Calculated properties

Q: What does LDA (VWN) give for zinc-blende AlP (space group F-43m) (+3% biaxial strain in the (001) plane) (remark: doubtful: the result may have an error that comes from the set-up or the analysis)?
A: The electron band mass is 0.37 m_0.

Q: What does GGA-PBEsol give for tetragonal TiZrSr2O6 (space group P4mm)?
A: The direction-averaged optical dielectric constant is 5.024, the direction-averaged n(0) is 2.241 and the signed birefringence (n_ε − n_ω) is -0.083.

Q: What does r2SCAN+rVV10 give for tetragonal BiCaRb (space group P4/nmm)?
A: The ρ is 4.40 g/cc, the E_hull (compound itself excluded from the hull) is -84 meV per atom and the cohesive energy of the solid is 2.75 eV atom⁻¹.

Task: estimate the r²SCAN result for triclinic TaHf2LuO8 (space group P1).
Answer: cell volume per atom 11.6 Å^3/atom

Q: What does GGA-PBEsol give for tetragonal Mg4NSbCl2 (space group I-4m2)?
A: The formation enthalpy is -0.86 eV atom⁻¹.

Task: estimate the WC result for KZnAs (space group P-6m2) (remark: doubtful: the gap is so narrow that the bands may be inverted).
Answer: electron band mass 0.04 m_0

Task: estimate the HSE06@PBE result for a rhombohedral GeSiC2(11-20) slab (space group R3m) (6.3 Å film with H-terminated surfaces).
Answer: theoretical energy band gap 3.50 eV

Experiment gives MnS (α, Fm-3m) an ordered moment of 5 μB (for Mn, low temperature, neutron diffraction).
Q: What does r2SCAN+rVV10 give for trigonal MnS (space group P-3m1)?
A: The maximum atomic magnetic moment μ_max is 4.16 Bohr magnetons, the saturation magnetisation μ_0M_s is 0.00 T and the FM stabilisation energy against the most favourable competing order is -157.7 meV per magnetic atom.

Q: What does SevenNet-l3i5+D3(BJ) (machine-learned potential) give for a freestanding sheet of hexagonal MoSSe (space group P63mc) (3L)?
A: The energy of cleavage is 0.54 J/m^2.

Task: estimate the HSE result for orthorhombic AlInO2 (space group Pbca).
Answer: theoretical minimum direct band gap 1.34 eV

Task: estimate the r2SCAN+U+rVV10 result for monoclinic Mn4SiO7TeBr2 (space group P21/m).
Answer: ρ 4.71 g/cc and E_hull (compound itself excluded from the hull) -2 meV per atom

Task: estimate the MACE-MPA-0 (machine-learned potential) result for tetragonal Ti2NiRh (space group P4/mmm).
Answer: elastic stiffness coefficient c44 53.87 GPa, Voigt-Reuss-Hill Poisson ratio ν_VRH 0.402, longitudinal acoustic velocity (polycrystalline average) 5.119 km/s, aggregate shear-wave velocity V_S 2.071 km/s and Debye temperature from elastic constants 287.6 K

Task: estimate the GGA-PBEsol result for C1b NiMnSb.
Answer: electrical resistivity due to phonon scattering at 300 K along the least resistive direction 9.19 micro-ohm cm, average current spin polarisation with electron–phonon scattering alone 100 %, magnitude of the mean phonon-limited current spin polarization 100 % and maximum spin polarization of the phonon-limited current over all directions 100 %

When Mn2BaO3 (Immm) is measured, the volume is 14.23 Å³/atom (diffraction).
Task: estimate the r2SCAN+rVV10 result for orthorhombic Mn2BaO3 (space group Immm).
Answer: cell volume per atom 13.8 Å^3/atom

Q: What does PET-OMAD-S+D3(BJ) (machine-learned potential) give for a sheet of ScSbSeTe2 (space group Cm) (1 layer)?
A: The energy of cleavage is 0.68 J/m^2.

Measurements on unstrained LiF (Fm-3m) find a band gap of 14.0 eV.
Q: What does HSE06@PBE give for LiF ([001] axis strained by +1.5%, remaining dimensions unchanged)?
A: The theoretical smallest direct gap is 11.25 eV.

Task: estimate the r²SCAN result for orthorhombic Ir2ScB2 (space group Fddd) (ISPIN = 1).
Answer: bulk modulus B 211 GPa

Q: What does r²SCAN give for orthorhombic Hg3AsF6 (space group Immm)?
A: The minimum plasma frequency over all directions is 0.12 eV, the free-carrier plasma frequency along the direction where it is highest is 6.24 eV, the root-mean-square band velocity at E_F is 15.77 10⁵ m/s, the bulk resistivity times mean free path, ρ_0λ is 59.4 10⁻¹⁶ Ω m², the resistivity × electron MFP, best axis is 19.8 10⁻¹⁶ Ω m² and the current spin polarization (I_maj − I_min)/(I_maj + I_min) is 0.0 %.

Task: estimate the r2SCAN with the coupling to phonons result for LiSn4Se8 (space group F-43m).
Answer: γ (r2SCAN) 9.44 mJ/(mol K²)

Task: estimate the GGA-PBE result for Cs2AgBiBr6 (space group Fm-3m).
Answer: formation enthalpy -1.15 eV atom⁻¹

Task: estimate the r²SCAN result for hexagonal NiMgAsH (space group P-6m2).
Answer: theoretical energy band gap 0.00 eV

Q: What does r2SCAN+rVV10 give for monoclinic TaKSeF4 (space group Cc)?
A: The ρ is 4.43 g/cc and the cohesive energy of the solid is 5.09 eV atom⁻¹.

Q: What does r²SCAN give for orthorhombic BeBa2As2 (space group Pnnm)?
A: The ρ is 4.35 g/cc, the E_hull (compound itself excluded from the hull) is 50 meV per atom and the cohesive energy of the solid is 3.77 eV atom⁻¹.

Task: estimate the PBE+D3 result for monoclinic In2SrBaO5 (space group Cc).
Answer: theoretical largest spacing between adjacent energy levels near the Fermi level 0.988 eV and theoretical HOMO-LUMO gap 0.988 eV

Q: What does r2SCAN+U give for orthorhombic NiK2O3 (space group Cmcm)?
A: The maximum atomic magnetic moment μ_max is 1.86 Bohr magnetons, the saturation magnetisation μ_0M_s is 0.00 T and the FM stabilisation energy against the most favourable competing order is -184.3 meV per magnetic atom.

Task: estimate the r²SCAN result for cubic MnMo (space group Pm-3m).
Answer: cell volume per atom 14.2 Å^3/atom

Q: What does r²SCAN give for KPbBi (space group P-6m2)?
A: The ρ is 7.37 g/cc, the cohesive energy of the solid is 2.28 eV atom⁻¹ and the electronic density of states at the Fermi level N(E_F) is 0.25 per eV per atom.

Task: estimate the MACE-MPA-0+D3(BJ) (machine-learned potential) result for a freestanding sheet of monoclinic Sn2ZrS6 (space group C2/m) (1L).
Answer: energy of cleavage 0.42 J/m^2

Q: What does HSE06@PBE give for wulfenite (MoPbO4) (space group I41/a) (in the unit cell of BaMoO4)?
A: The theoretical smallest direct gap is 4.496 eV.

Q: What does PBE+D3(BJ) give for a freestanding sheet of monoclinic MoW2S4Se2 (space group Cm) (2L)?
A: The energy of cleavage is 0.57 J/m^2.

Experimentally, NiTiGe (NiTiSi type, Pnma) has a density of 7.11 g/cm³ (293 K, X-ray density, X-ray diffraction).
Q: What does r²SCAN give for rhombohedral NiTiGe (space group R-3m)?
A: The ρ is 6.81 g/cc, the cohesive energy of the solid is 4.98 eV atom⁻¹ and the electronic density of states at the Fermi level N(E_F) is 0.37 per eV per atom.

Q: What does r2SCAN+rVV10 give for BaPdO2 (space group Cmcm)?
A: The ρ is 6.62 g/cc, the E_hull (compound itself excluded from the hull) is 34 meV per atom and the cohesive energy of the solid is 4.92 eV atom⁻¹.